r²SCAN gives TiMoSn (space group Cmcm) a D_calc of 8.14 g cm⁻³, an E_coh of 4.55 eV per atom and a DOS at the Fermi level of 0.409 per eV per atom.
r2SCAN+rVV10, for one domain at 0 K predicts that KNaNb2O6 (space group R3) has a magnitude of the longitudinal piezoelectric coefficient d_33 along c of 12.8 pC/N.
r²SCAN gives TiSi2 (space group P21/m) a N(E) within ~0.4 eV of E_F of 0.262 states/eV per atom.
r2SCAN+U predicts that KV3O5 (space group P21) has a volume per atom of 11.9 Å3/atom.
PBEsol predicts that HgSSeZn (space group R3m, #160) has a G_H of 19.85 GPa, an E_VRH of 53.61 GPa, a C11 of 84.48 GPa, a C12 of 40.91 GPa, a C13 of 44.55 GPa and a C33 of 114.1 GPa.
r²SCAN predicts that Al4Ba7Ge9 (space group Fmm2, #42) has a net spin moment of 0.00 μ_B/atom.
r²SCAN predicts that AsB4P3 (space group P3m1, #156) has a D_calc of 3.61 g cm⁻³, an energy relative to competing phases of 24 meV atom⁻¹ and an E_coh of 5.10 eV per atom.
r²SCAN gives Al2MgPd2 (space group P-3m1, #164) a D_calc of 5.80 g cm⁻³, an energy relative to competing phases of 61 meV atom⁻¹, an E_coh of 4.13 eV per atom and a DOS at the Fermi level of 0.35 per eV per atom.
HSEsol gives AsBrCa2 (space group R-3m, #166) a calculated energy band gap of 2.10 eV.
r2SCAN+rVV10 predicts that Br6HgSn2 (space group C2/m, #12) (remark: without LO-TO splitting) has a top zone-centre optical mode of 162 cm⁻¹.
PBEsol gives D03 AlCu3 ((001) biaxial strain, ε = +2.4%) a volume per atom of 12.0 Å3/atom.
PBEsol, harmonic predicts that KO5Ta2 (space group I4_1/amd, #141) has a PBEsol frequency of the lowest zone-center optical mode (imaginary given as negative) of -59 cm⁻¹, a GGA-PBEsol frequency of the top Gamma-point phonon excluding the LO shift of 707 cm⁻¹, a lowest cell-doubling zone-boundary phonon frequency from PBEsol (imaginary frequencies given as negative) of 6 cm⁻¹, a most negative phonon frequency (PBEsol, 0 if no imaginary modes) of -59 cm⁻¹ and an ω_max (PBEsol phonons) of 797 cm⁻¹.
WC predicts that LuRu3B2 (space group P6/mmm) (+1.5% biaxial strain in the (0001) plane) has a calculated energy band gap of 0.00 eV. In experiments on unstrained LuRu3B2 (P6/mmm), the band gap is 0 eV (a metal, no gap).
r2SCAN+D4 predicts that BrCdF5Hg2 (space group P3m1, #156) has a ΔE_f of -1.69 eV per atom.
r²SCAN predicts that HgNa2Se2 (space group I4/mmm, #139) has a calculated energy band gap of 1.42 eV.
PET-OMAD-S (machine-learned potential) gives CdPbSe2 (space group P-4m2, #115) (remark: without LO-TO splitting) a top zone-centre optical mode of 161 cm⁻¹.